Calculations on DyCo3B2 (space group P6/mmm) with DFT-r2SCAN yield a field gradient Vzz (Co) of 4.03 ×10²¹ V/m², a field gradient's asymmetry (Co) of 0.79, a quadrupole coupling size (Co) of 40.9 MHz, a highest NQR line (Co) of 8.18 MHz, a field gradient Vzz (B) of -0.22 ×10²¹ V/m² and a field gradient's asymmetry (B) of 0.13.

Calculations on Zn3MoN4 (space group Pmn2_1) with strained cells' stresses (r2SCAN) yield a longitudinal modulus, as AMSET was given it of 246 GPa.

Calculations on Hf2TaFe (space group P4/mmm) with DFT-r2SCAN yield a field gradient Vzz (Hf) of 1.18 ×10²¹ V/m², a field gradient's asymmetry (Hf) of 0.00, a quadrupole coupling size (Hf) of 96.3 MHz, a highest NQR line (Hf) of 20.6 MHz, a field gradient Vzz (Ta) of 4.14 ×10²¹ V/m² and a field gradient's asymmetry (Ta) of 0.00.

With rev-vdW-DF2, we obtain for CO2-III (space group Cmce) (uniaxially strained by -2.4% along [100]) a volume of 14 Å³/atom. In experiments on unstrained CO2 (Pa-3), the volume is 14.82 Å³/atom (150 K, diffraction).

Calculations on SrCr2As2 (space group I4/mmm) with DFT-r2SCAN (remark: metallic, and in good metals electrons carry most of the heat) yield an electronic thermal conductivity by Wiedemann Franz at 300 K (PBEsol) of 17 W/(m K), a bulk over shear modulus of 1.98, a longitudinal sound speed of 4.24 km/s, a transverse sound speed of 2.33 km/s, a mean sound speed of 2.60 km/s, a Debye temperature of 281 K and a minimum lattice thermal conductivity of 0.65 W/(m K). In the lab, it shows a Debye temperature of 256 K (calorimetric, T^3 term of the heat capacity).

With PET-OMAD-S (machine-learned potential), we obtain for BaMg6Cu2Au2 (space group Amm2) a volume of 21 Å³/atom.

With DFT-PBEsol, we obtain for AgCu2AuSn2 (space group I4mm) (+5.4% shear strain between [110] and [001]) a density of states within about 0.2 eV of the Fermi level of 0.304 states/eV per atom, an energy relative to the unstrained cell of 3.337 meV/atom and a shear stress of 1.043 GPa.

With r2SCAN+rVV10, we obtain for a Na2O(111) [Fm-3m]/HfSiO4(100) [I4_1/amd] stack a work of separation of 0.886 J/m², a shortest distance across of 1.88 Å and an interface dipole of -2.75 eV.

Calculations on Hf3Pd (space group P4/mmm) with DFT-r2SCAN yield an interband ε2 (0.5 eV) of 78, an interband ε2 (0.75 eV) of 53, an interband ε2 (1 eV) of 34, an interband ε2 (1.25 eV) of 27, an interband ε2 (1.5 eV) of 32 and an interband ε2 (2 eV) of 26.

Calculations on SnSe2 (space group I-42d) (at a temperature of 300 K) with r2SCAN+rVV10 yield a lattice thermal conductivity within one 100 nm grain (a) of 0.87 W/(m K), a lattice thermal conductivity within one 100 nm grain (b) of 0.87 W/(m K) and a lattice thermal conductivity within one 100 nm grain (c) of 1.5 W/(m K).

With PET-OMAD-S (machine-learned potential), we obtain for MoRu3Al2 (space group P4/mmm) a highest zone-centre vibration of the computed cell of 365.8 cm⁻¹.

With r2SCAN+rVV10 with HSE06 band edges, we obtain for Cr on Cu's site in AgCuCdGeSe4 (space group I-4) (remark: further charges may be stable) a unpaired electrons (charge +1) of 4 and a unpaired electrons (charge 0) of 5.

Calculations on SrP5 (space group P21/m) with DFT-r2SCAN yield an electrons per atom (filled shells, P 3p) of 3.6 and a band centre from the Fermi level (filled shells, P 3p) of -3.70 eV.

With r2SCAN+rVV10, we obtain for SnSeS (space group P6_3mc) (at a temperature of 300 K) a cubic forces at classical thermal displacements percent of harmonic of 16, a four phonon percent of heat carrying phonons scattering of 5 and a tunnelling percent of conductivity of 1.

With DFT-r2SCAN, we obtain for PdPuOTe2 (space group P4/nmm) a net moment of 0.9 μB/atom.

With DFT-r2SCAN, we obtain for Y2PtAl3 (space group R-3m) a plasma frequency of 4.10 eV, a rms Fermi velocity of 4.88 ×10⁵ m/s, a resistivity times mean free path of 15.5 ×10⁻¹⁶ Ω m², a lowest plasma frequency of 3.92 eV, a highest plasma frequency of 4.42 eV and a resistivity times mean free path along best axis of 13.1 ×10⁻¹⁶ Ω m².